Computed values

When B1 lead sulfide is calculated with PBEsol, the Hill-averaged Poisson ratio is 0.270, the polycrystalline longitudinal elastic wave velocity v_l is 3.643 km s⁻¹, the v_t (polycrystal) is 2.043 km s⁻¹ and the Debye temperature (elastic) is 229.4 K. When it is measured, the Poisson's ratio is 0.27 (polycrystal), the longitudinal speed of sound is 3460 m/s (NaCl type), the transverse speed of sound is 1900 m/s (300 K, ultrasonic pulse-echo) and the Debye temperature is 227 K (200 K, calorimetric).
When BaIn4P (space group Cmcm) is calculated with r2SCAN, the atomic volume is 30 Å³/atom.
When WC-type tantalum nitride is calculated with PBEsol, the DOS within ~0.4 eV of E_F is 0.059 states/eV per atom.
When LaSn (space group Cmcm) is calculated with PBE, the density is 6.61 g/cc, the formation energy ΔE_cp relative to the most competing phases is -27 meV per atom, the cohesive energy is 4.51 eV per atom and the N(E_F) is 0.81 per eV per atom.
We ran PBEsol on molybdenum monoboride (space group I41/amd) and found that its bulk modulus K is 329 GPa. In experiments on it, the bulk modulus is 311 GPa (powder, angle-dispersive X-ray diffraction in a diamond anvil cell).
When ordered CdS0.5Te0.5 (space group R-3m) is calculated with r2SCAN, the DOS within ~0.2 eV of E_F is 0.198 states/eV per atom and the average Fermi velocity is 4.472 10⁵ m/s.
We ran HSE06 on ZnNbVO6 (space group Cm) and found that its calculated VBM–CBM gap is 3.8 eV.
When TaWGe4 (space group P4/mmm) (on the lattice of TaWSi4) is calculated with PBEsol, the resistivity ρ at 300 K is 12 μΩ·cm.
When SrCu2Sn2 (space group C2/m) is calculated with r2SCAN, the net spin moment is 0.0 μB per atom.
We ran PBEsol on AgCu2Al (space group R3m) and found that its DOS within ~0.2 eV of E_F is 0.271 states/eV per atom.
We ran r2SCAN on ScCu4Ga (space group Cmmm) and found that its maximum phonon frequency ω_max at the Gamma point (no NAC) is 316 cm-1, its lowest optical phonon frequency is 66 cm-1 and its frequency ω for in-phase motion of scandium and its periodic copies is 159 cm-1.
We ran LDA on LiAgIn2Te4 (space group I-4) and found that its v_t (polycrystal) is 1.533 km s⁻¹ and its Debye temperature (elastic) is 162.7 K.
When Ra2CuCd (space group R3m) is calculated with r2SCAN, the ω_log (r2SCAN) is 5.7 meV and the r2SCAN-calculated λ × mean-squared phonon energy is 19 meV².
When Co6H (space group R-3) is calculated with r2SCAN, the density is 8.93 g/cc, the cohesive energy is 4.34 eV per atom and the N(E_F) is 0.66 per eV per atom.
When NiPtF6 (space group P-31c) is calculated with PBE, the net spin moment is 0.0 μB per atom. Measurements on NiPtF6 (phase not stated) find a saturation moment per atom of 0.138 μB (4.2 K).
When Co3As (space group Pm-3m) (no spin) is calculated with PBE, the calculated VBM–CBM gap is 0.0 eV.
When NbVSi (space group P3m1) is calculated with PET-OMAD-S (machine-learned potential), the second-order elastic constant C44 is 66.23 GPa, the Hill-averaged Poisson ratio is 0.399, the polycrystalline longitudinal elastic wave velocity v_l is 5.670 km s⁻¹, the v_t (polycrystal) is 2.323 km s⁻¹ and the Debye temperature (elastic) is 313.6 K.
We ran r2SCAN+rVV10 on Tl4SeCl2 (space group I-42d) and found that its highest hole effective mass in any crystal direction is 2.55 mₑ, its splitting between the top two valence bands at the VBM is 0.00 eV, its minimum energy separation to the next conduction band for states near the CBM is 0.55 eV, its minimum VB1–VB2 splitting over states near the VBM is 0.00 eV and its larger of the average electron and hole effective masses is 0.85 mₑ.
We ran HSE06 on Cs2Pt3Po4 (space group C2/m) and found that its calculated VBM–CBM gap is 1.1 eV.
When ordered Ga0.5Al0.5P (space group P-4m2) (+2.4% (110) biaxial strain) is calculated with optB88-vdW, the atomic volume is 22 Å³/atom.
When Na2PdAs (space group Cmcm) is calculated with r2SCAN+rVV10, the density is 4.52 g/cc, the cohesive energy is 2.91 eV per atom and the N(E_F) is 0.566 per eV per atom.
When FeCo3P2 (space group P4mm) is calculated with r2SCAN, the atomic volume is 11 Å³/atom.
We ran PBEsol on TiCuAl (space group I4mm) (remark: without LO-TO splitting) and found that its maximum zone-center phonon frequency (no LO-TO splitting) is 305 cm-1.
We ran r2SCAN on Sr2Be3O5 (space group P321) and found that its formation energy is -3.0 eV per atom.